Simulation summary

Ga4Ru5Ta (#123) / r2SCAN / N_5d(E_F) of Ta in states/(eV·Ta atom) 0.12 / N_4d(E_F) of Ru in states/(eV·Ru atom) 0.92 / N_4s(E_F) of Ga in states/(eV·Ga atom) 0.008 / N_4p(E_F) of Ga in states/(eV·Ga atom) 0.12
Al2GaZr (#139) / HSE06 / stiffness matrix element C13 43.04 GPa / stiffness matrix element C33 221.1 GPa / stiffness matrix element C44 92.73 GPa / Hill-averaged Poisson ratio 0.183 / polycrystalline P-wave velocity 6.684 km s⁻¹ / transverse acoustic velocity v_T in polycrystalline form 4.164 km s⁻¹
MnCoN2 (P-4m2), 2 + 2 superlattice / SevenNet-0 (machine-learned potential) / E_f -0.15 eV atom⁻¹
BiNiHf (#216) / HSE06 / softest optical mode frequency at q = 0 (negative if unstable) 138.3 cm-1
SnRh5LaP2 (#123) / r2SCAN / unscreened free-electron (Drude) plasma energy 3.95 eV / lowest of the three principal unscreened plasma energies 3.31 eV / energy of the lowest-lying plasmon 7.16 eV / solar absorptance of an opaque sample 45 % / daylight transmission at 10 nm thickness 24 % / bandwidth of hyperbolic dispersion 0.00 eV
GeTe3 (#123) / SCAN (remark: doubtful: the k-mesh, or the interpolation on it, may be too coarse) / electronic density of states near the Fermi level (within about 0.2 eV) 0.370 states/eV per atom / ⟨v_F⟩ 12.04 10⁵ m/s
C36H36Fe2O2S2Sn (#1) / r²SCAN+rVV10 / electron density-of-states effective mass 9.0 mₑ / N_c at room temperature 6.8e+20 cm^-3 / energy distance from the lowest conduction band to the next 0.04 eV / hole DOS mass m_dh 19 mₑ / effective density of states for holes at room temperature 2e+21 cm^-3 / valence-band separation E_v1 − E_v2 0.02 eV
Ni(001) on N-ended TaN(11−21) (ε-TaN structure) / r²SCAN+rVV10 / reversible work per unit area to separate the interface into two free surfaces 3.41 J m⁻² / interfacial work of adhesion (bounded above by 2γ of the metal) 3.41 J m⁻² / wetting angle θ 80.2 ° / interfacial distance 1.42 angstrom
CaGeO3 perovskite (Pnma) / rev-vdW-DF2 / V/N 10.6 Å^3/atom; vs measured: volume = 10.32 Å³/atom (diffraction)
(001)-oriented Na3InP2O8 surface (#12), terminated by a half layer of Na, with O beneath, from the bulk band edges / r2SCAN / E_vac − E_VBM 5.77 eV
Pt3Pd2Co4Fe (#25), at 10 GPa / r2SCAN / electronic density of states near the Fermi level (within about 0.2 eV) 0.689 states/eV per atom / spin polarisation of the electronic states near the Fermi level -55.22 % / highest spin magnetic moment among all atomic sites 3.176 Bohr magnetons
Ba2ZnUO6 (Fm-3m) / mTASK (remark: doubtful) / hole eff. mass (directional harmonic avg.) 1.236 mₑ
CuC4ONH7Cl (C2/m), (010) surface, ending in 2 H over Cl / r²SCAN+rVV10 / outward displacement of the outermost H atoms relative to the slab centre 0.04 angstrom
AlMn6V5 (#71) / r2SCAN / μ_0M_s 0.30 T / spin polarization at E_F 58 %
In2Sr5N4 (#64) / r2SCAN / stiffness coefficient c11 113 GPa / stiffness coefficient c12 33.3 GPa / stiffness coefficient c13 34.0 GPa / stiffness coefficient c22 109 GPa / stiffness coefficient c23 31.7 GPa / stiffness coefficient c33 105 GPa
GaScN2 (#164) / r2SCAN / calculated direct gap E_g,dir 1.386 eV